DFT results

| formula | symmetry | system | functional | remark | result | observed |
|---|---|---|---|---|---|---|
| C$_{8}$H$_{14}$O$_{4}$ | P2$_{1}$/c | - | r²SCAN+rVV10 shifted to the HSE06 gap | - | threshold energy for direct absorption of 1 per micrometer 5.69 eV; theoretical blueshift of the absorption onset from the bandgap 0.72 eV; threshold energy for direct absorption of 10 per micrometer 6.36 eV; direct absorption coefficient at 589 nm 0.00 per μm; maximum theoretical PV efficiency for a 0.5-micrometer-thick absorber (direct absorption only) 0.0 % | - |
| lead titanium fluoride Pb$_{2}$TiF$_{8}$ | C2/m | - | r2SCAN | - | Ti–F nearest-neighbor distance 1.84 Å; Pb–F nearest-neighbor distance 2.36 Å | - |
| yttrium nickel germanide YNi$_{2}$Ge$_{2}$ | I4/mmm | - | r²SCAN+rVV10 | - | ΔE$_{f}$ -0.74 eV per atom | - |
| NbAs | Cmcm | - | r2SCAN | metallic, and in good metals electrons carry most of the heat | Pugh ratio (K/G) 1.72; P-wave velocity V$_{P}$ 6.05 km/s; sound velocity v$_{T}$ (shear mode) 3.46 km/s; average speed of sound 3.85 km/s; T$_{Debye}$ 444 K; theoretical minimum κ$_{L}$ 1.1 W/m·K | NbAs (Weyl semimetal phase, I41md): Debye temperature 450 K (single crystal, calorimetric, thermal relaxation calorimetry) |
| RuB2 | Pmmn | (110) surface, 9.7 Å film | r2SCAN | - | theoretical energy gap 0.00 eV | bulk RuB2 (Pmmn): band gap 0 eV (a metal, no gap) |
| O3-potassium chromium disulfide | - | - | r2SCAN | - | main component V$_{zz}$ of the EFG tensor at K -3.38 ×10²¹ V/m²; potassium electric field gradient (EFG) asymmetry parameter 0.00; absolute value of eQV_zz/h at the potassium nucleus 4.93 MHz; highest nuclear quadrupole resonance frequency of potassium 2.47 MHz; main component V$_{zz}$ of the EFG tensor at Cr 1.04 ×10²¹ V/m²; chromium electric field gradient (EFG) asymmetry parameter 0.00 | - |
| NaHClBr | Cm | - | PBEsol | - | lowest ω$_{opt}$(Γ) (< 0 if imaginary) 72.62 cm-1; mean electronic dielectric constant ε$_{∞}$ 2.579; n$_{avg}$ (long-wavelength limit, mean over directions) 1.606 | - |
| ZrTi$_{6}$Sn$_{4}$ intermetallic | R-3m | - | PET-MAD-S 1.6 (machine-learned potential) | - | G$_{H}$ 26.46 GPa; Hill-averaged Young's modulus 73.38 GPa; c$_{11}$ 168.2 GPa; c$_{12}$ 88.24 GPa; c$_{13}$ 53.53 GPa; c$_{33}$ 248.8 GPa | - |
| scandium tungsten oxide ScW$_{4}$O$_{12}$ | C2/m | - | r²SCAN+U | - | Drude plasma frequency 2.92 eV; rms band velocity at the Fermi level 6.43 ×10⁵ m/s; λ × ρ$_{0}$ 37.5 ×10⁻¹⁶ Ω m²; lowest Drude plasma frequency 2.03 eV; highest plasma frequency ω$_{p}$ in any direction 3.91 eV; figure of merit ρλ along the optimal transport axis 21.9 ×10⁻¹⁶ Ω m² | - |
| lanthanum iron aluminum oxide La$_{2}$FeAlO$_{6}$ | R-3 | (10-11)-oriented surface, outermost layer O, subsurface a half layer of Al and LaO | r²SCAN+U | - | surface energy per unit area 1.76 J/m^2 | - |
| Pb$_{4}$Se$_{2}$STe | Cm | - | r²SCAN+rVV10+SOC | - | ΔE$_{f}$ -0.52 eV per atom | - |
| ZrZn$_{2}$Sn intermetallic | P4/mmm | - | r2SCAN | - | bulk modulus B$_{0}$ 103 GPa | - |
| lanthanum yttrium aluminum oxide La$_{7}$YAl$_{8}$O$_{24}$ | Pm-3m | - | r2SCAN | - | energy offset between the first and second valence bands 0.00 eV | - |
| MnSiO3 | R-3 | - | DD-RSH-CAM | - | magnetization M 0.00 μB/atom | - |
| θ-alumina | - | Mg$_\text{Al}$–Vac$_\text{Al}$ complex | HSE06 | the host may rearrange around Mg_Al–v_Al(+1); Mg_Al–v_Al can rearrange into a lower defect | metastable (1+/0) donor level above the valence band 1.36 eV; metastable (1+/0) donor level below the conduction band 5.21 eV | - |
| AgCdInS3 | Cm | - | r²SCAN + spin-orbit coupling | The undoped crystal's own electrons and holes change the coefficient by 10 μV/K or more up to 10¹⁸ per cm³ at 600 K and up to 10¹⁹ at 900 K, and the second set's often at heavier doping and lower temperature too. Those values, of which some even have their sign reversed, hang on the gap, and on giving electrons and holes the same relaxation time. r2SCAN usually makes a gap too narrow. HSE06 gives these bands a gap of 1.25 eV | Seebeck coefficient α (undoped, direction of maximum σ, T = 600 K) -119 uV/K; Seebeck coefficient α (undoped, direction of maximum σ, T = 900 K) -62 uV/K; intrinsic thermopower along the second most conductive direction at 600 K -438 uV/K; intrinsic thermopower along the second most conductive direction at 900 K -311 uV/K; Seebeck coefficient S of the undoped material at 600 K along the principal axis of lowest conductivity -533 uV/K; Seebeck coefficient S of the undoped material at 900 K along the principal axis of lowest conductivity -377 uV/K | - |
| Pb(SH)Br | C2/m | - | HSE06 | - | theoretical energy gap 2.86 eV | - |
| RbNbO3 | R3m | - | HSE06 | - | ΔE$_{f}$ -2.51 eV per atom | - |
| trigonal Ti$_{2}$O (0001)/A-type Nd$_{2}$O$_{3}$ (0001) interface | - | - | r²SCAN+rVV10 | - | minimum interfacial distance 2.06 Å; interfacial dipole energy 2.28 eV | - |
| Co3Ga | P63/mmc | - | r2SCAN | - | volume per atom 11.4 Å3/atom | - |
| CrFeAl intermetallic | I4mm | - | r2SCAN | - | Drude plasma frequency 3.24 eV; rms band velocity at the Fermi level 2.74 ×10⁵ m/s; λ × ρ$_{0}$ 13.7 ×10⁻¹⁶ Ω m²; lowest Drude plasma frequency 2.67 eV; highest plasma frequency ω$_{p}$ in any direction 3.49 eV; figure of merit ρλ along the optimal transport axis 11.5 ×10⁻¹⁶ Ω m² | - |
| LaYGa2Al2 | P-3m1 | - | r2SCAN | - | avg. Bader charge (La) 1.40 e; avg. Bader charge (Y) 1.62 e; avg. Bader charge (Ga) -2.18 e; avg. Bader charge (Al) 0.67 e | - |
| film of monoclinic Cu$_{2}$SiSe$_{3}$ (010) on α-BaCu$_{2}$S$_{2}$ (100) | - | - | r²SCAN+rVV10 with HSE06 band edges | - | VBO (Cu$_{2}$SiSe$_{3}$ relative to BaCu$_{2}$S$_{2}$) -0.28 eV; CBO (Cu$_{2}$SiSe$_{3}$ relative to BaCu$_{2}$S$_{2}$) -0.90 eV | - |
| MnB | Cmcm | - | r2SCAN | - | percentage lattice strain Δa/a at 1% volume dilatation 0.37; percentage b-axis strain at 1% volumetric strain 0.36; percent change in lattice parameter c per 1% change in volume 0.27 | - |